rev-vdW-DF2 gives Li₃H₂ (R3̄m) a total magnetic moment per atom of 0.00 μB/atom.

DFT-r2SCAN gives Ti₂BiNaO₆ (R3) an atomic volume of 11.8 Å³/atom.

DFT-r2SCAN gives CuY (Pm3̄m) an atomic volume of 20.8 Å³/atom.

DFT-r2SCAN predicts that K₂SiF₆ (P3̄m1) has a total magnetic moment per atom of 0.00 μB/atom.

DFT-r2SCAN gives Ta₂Ca₃O₈ (P1) a calculated E_g^dir of 4.12 eV.

DFT-r2SCAN gives RuLi₂Cs₄P₄ (P4̄2m) a ρ of 3.74 g/cm³, an E_compound − E_competing phases of 134 meV per atom and an E_coh of 2.83 eV atom⁻¹.

MACE-MPA-0 (machine-learned potential) gives In (I4/mmm) (+2.4% uniaxial strain along [100]) (remark: doubtful) a strain energy of 0.376 meV per atom and a uniaxial tensile stress (negative in compression) of 0.191 GPa.

r2SCAN+rVV10 predicts that TlAlBr4 (Pnna) has a calculated E_g^dir of 4.62 eV.

at 0 K, r2SCAN gives RbMoO₆I (Pna2₁) a maximum clamped Pockels coefficient r^S of 34.31 pm/V, a maximum clamped electro-optic figure of merit n³r of 266.1 pm/V and a clamped n³r/ε in the optimal direction (ε parallel to the applied field) of 12.42 pm/V.

DFT-PBEsol gives AuKF₄ (I4/mcm) a bulk modulus K of 24 GPa.

r2SCAN+rVV10, for the best-conducting or the mean polarisation gives Nb₃BaO₆ (P6̄2m) a lowest plasmon energy for the most conductive or the average polarisation of 0.91 eV.

LDA (VWN) predicts that AlBP2 (P-4m2) (-1% uniaxial strain along [100]) has a calculated E_gap of 0.40 eV.

PET-OMAD-S+D3(BJ) (machine-learned potential) predicts that MgZnSe2 (P63mc) has an atomic volume of 23.4 Å³/atom.

DFT-HSE06 gives InPS4 (I-4) a calculated E_gap of 3.58 eV. In experiments on it, the band gap is 3.44 eV.

DFT-PBE gives CrV₁₂ (I4/m) a ρ of 6.38 g/cm³, an E_compound − E_competing phases of 1 meV per atom, an E_coh of 5.30 eV atom⁻¹ and a D(E_F) of 1.66 per eV per atom.

DFT (LDA) gives NiTiGe (Pnma) a lattice parameter a of 6.118 Å, a b-axis lattice constant of 3.670 Å, a unit-cell parameter c of 7.004 Å, a ρ of 7.569 g/cm³, a ⟨d_NN⟩ of 2.400 Å and a shortest interatomic distance of 2.319 Å. When NiTiGe (Pnma) is measured, a = 6.244, b = 3.747, c = 7.147 Å (powder, experimental cell quoted from ICSD 53862, on the paper's own axes) and the density is 7.11 g/cm³ (NiTiSi type, 293 K, X-ray density, X-ray diffraction).

DFT-HSE06 predicts that ZnSnB₂O₆ (R3̄) has a formation energy of -2.08 eV atom⁻¹.

DFT-r2SCAN predicts that CaFe2PdO6 (C2/c) has an atomic volume of 12.2 Å³/atom.

r2SCAN+rVV10 predicts that Y₄CI₅ (C2/m) has a spin polarization of the current (negative for minority spin) of 0.0 %, a r.m.s. velocity on the Fermi surface of 2.56 10⁵ m/s, a lowest intraband plasma frequency over all polarization directions of 0.45 eV, a ρ × λ of 56.5 10⁻¹⁶ Ω m², a resistivity times electron mean free path along the axis where the product is smallest of 26.9 10⁻¹⁶ Ω m² and a resistivity scaling figure of merit ρ_0 × λ (worst axis) of 387.0 10⁻¹⁶ Ω m².

DFT-PBEsol gives NiCoHfSi₂ (C2/m) a lattice parameter a of 10.30 Å, a b-axis lattice constant of 3.690 Å and a unit-cell parameter c of 7.387 Å.

DFT-HSE06 gives Au₃Na₂CsP₂ (R3̄m) a calculated E_gap of 0.83 eV.

r2SCAN+rVV10 gives BaSb₂Te₄ (P4/mmm) a calculated E_gap of 0.00 eV.

DFT-PBEsol gives Si-II a ρ of 3.106 g/cm³, a ⟨d_NN⟩ of 2.488 Å, a lattice parameter a of 4.802 Å, a unit-cell parameter c of 2.605 Å and a mean bond length between the Si site and its 6 nearest neighbours of 2.527 Å. When Si (Fd-3m) is measured, the density is 2.34 g/cm³ (approximate).

DFT-HSE06 predicts that CsLuC₂O₆ (I4̄m2) has a total magnetic moment per atom of 0.00 μB/atom.